Formula	Space group	System	Theory	Remark	Result	expt.
rhombohedral antimony(III) iodide	-	Se-for-I substitution (Se_I), 1 in 24	r2SCAN+D3(BJ)	-	calculated widest gap in the density of states around EF 2.253 eV; calculated E_LUMO − E_HOMO 0.000 eV	undoped SbI3 (R-3): band gap 2.2 eV
ilmenite-type magnesium titanium trioxide	-	As-for-O substitution (As_O), 1 in 24	DFT (PBEsol)	doubtful	calculated widest gap in the density of states around EF 1.115 eV	undoped MgTiO3 (R-3): band gap 3.7 eV (298 K)
BaN₃Cl	P2₁/m, monoclinic	-	HLE16	-	calculated widest gap in the density of states around EF 4.927 eV; calculated E_LUMO − E_HOMO 4.927 eV	-
La2PbTiO6	R3	-	hybrid DFT (HSE06)	-	calculated widest gap in the density of states around EF 3.652 eV; calculated E_LUMO − E_HOMO 3.652 eV	-
Al₂Ga₃N₄P	Cm, monoclinic	neutral Ga vacancy (V_Ga) (site 3 of 3), 30-atom cell	AM05	doubtful	calculated widest gap in the density of states around EF 0.755 eV	-
Hg₄CdTe₅	I4̄, tetragonal	neutral Te self-interstitial (Teᵢ), 30-atom cell	MVS	-	calculated widest gap in the density of states around EF 1.226 eV; calculated E_LUMO − E_HOMO 1.226 eV	undoped Hg0.8Cd0.2Te (alloy, F-43m): band gap 0.16 eV (298 K, optical absorption)
BSF	P21/m	neutral B vacancy, 24-atom cell	TASK	-	calculated widest gap in the density of states around EF 2.353 eV; calculated E_LUMO − E_HOMO 0.152 eV	-
Cs2CrHg2Br4	I4/mmm	Al substituting for Hg, 1 in 8	DFT (r2SCAN)	-	calculated widest gap in the density of states around EF 0.275 eV; calculated E_LUMO − E_HOMO 0.000 eV	-
Pb4SSe2Te	Cmmm	-	hybrid DFT (HSE06)	-	calculated widest gap in the density of states around EF 0.713 eV; calculated E_LUMO − E_HOMO 0.713 eV	-
cation-ordered rock-salt trilithium niobate	-	Sn-for-Nb substitution (Sn_Nb), 1 in 4	DD-r2SCANH	-	calculated widest gap in the density of states around EF 5.240 eV; calculated E_LUMO − E_HOMO 0.000 eV; total spin moment ms of the cell 1 μB; maximum atom-resolved spin moment 0.255 μB	-
MnZnY₂O₆	C2/m, monoclinic	vanadium-for-Mn substitution, 1 in 4	DD-PBE0	-	calculated widest gap in the density of states around EF 2.278 eV; calculated E_LUMO − E_HOMO 2.278 eV; total spin moment ms of the cell 10 μB; maximum atom-resolved spin moment 2.660 μB	-
α-Y₂NCl₃	-	-	hybrid DFT (HSE06)	-	calculated widest gap in the density of states around EF 4.853 eV; calculated E_LUMO − E_HOMO 4.853 eV	-
Sn2Ge6Se7Te	Pm	neutral Se vacancy (site 4 of 7), 32-atom cell	HSE12s	-	calculated widest gap in the density of states around EF 0.416 eV; calculated E_LUMO − E_HOMO 0.416 eV	-
SnSiO4	Cmmm	Al substituting for Si, 1 in 4	DFT (r2SCAN)	-	calculated widest gap in the density of states around EF 3.160 eV; calculated E_LUMO − E_HOMO 0.000 eV	-
Al₅GaP₃As₃	Pm, monoclinic	neutral H interstitial defect (Hᵢ), 24-atom cell	mBEEF	-	calculated widest gap in the density of states around EF 1.342 eV; calculated E_LUMO − E_HOMO 0.000 eV	-
Cu₃Ag₃P₂S₈	P1, triclinic	-	hybrid DFT (HSE06)	-	calculated widest gap in the density of states around EF 2.393 eV; calculated E_LUMO − E_HOMO 2.393 eV	Ag1.5Cu1.5PS4 (alloy, Pmn21): band gap 2.37 eV (diffuse reflectance)
Mo₃WSSe₇	Pm, monoclinic	Sb-for-Mo substitution (Sb_Mo) (site 1 of 3), 1 in 12	DFT (PBEsol)	-	calculated widest gap in the density of states around EF 0.350 eV; calculated E_LUMO − E_HOMO 0.000 eV	-
MgZn3S2Se2	P3m1	Te substituting for S (site 2 of 4), 1 in 12	DSH	-	calculated widest gap in the density of states around EF 3.159 eV; calculated E_LUMO − E_HOMO 3.159 eV	-
Pb7SSe2Te4	P1	-	BLYP	-	calculated widest gap in the density of states around EF 0.478 eV; calculated E_LUMO − E_HOMO 0.478 eV	-
LiC₂HO₂	P1̄, triclinic	-	hybrid DFT (HSE06)	-	calculated widest gap in the density of states around EF 4.593 eV; calculated E_LUMO − E_HOMO 4.593 eV	-
tin dichloride	C2/m, monoclinic	neutral Cl vacancy (V_Cl) (site 1 of 3), 27-atom cell	hybrid DFT (HSE06)	-	calculated widest gap in the density of states around EF 1.295 eV; calculated E_LUMO − E_HOMO 0.781 eV; total spin moment ms of the cell 1 μB; maximum atom-resolved spin moment 0.165 μB	undoped SnCl2 (Pnma): band gap 3.9 eV (300 K, diffuse reflectance)
V₂HfO₆	C2/m, monoclinic	-	hybrid DFT (HSE06)	-	calculated widest gap in the density of states around EF 2.784 eV; calculated E_LUMO − E_HOMO 2.784 eV; maximum atom-resolved spin moment 0.790 μB	-
PtAg₃F₇	Cm, monoclinic	neutral Pt self-interstitial (Ptᵢ), 33-atom cell	hybrid DFT (HSE06)	-	calculated widest gap in the density of states around EF 2.284 eV; calculated E_LUMO − E_HOMO 2.284 eV	-
Bi2MoO6	P42/mnm	-	HISS	-	calculated widest gap in the density of states around EF 2.463 eV; calculated E_LUMO − E_HOMO 2.463 eV	Bi2MoO6 (γ, Pca21): optical gap 2.84 eV (powder, direct-gap Kubelka-Munk plot, 16 nm crystallites, diffuse reflectance)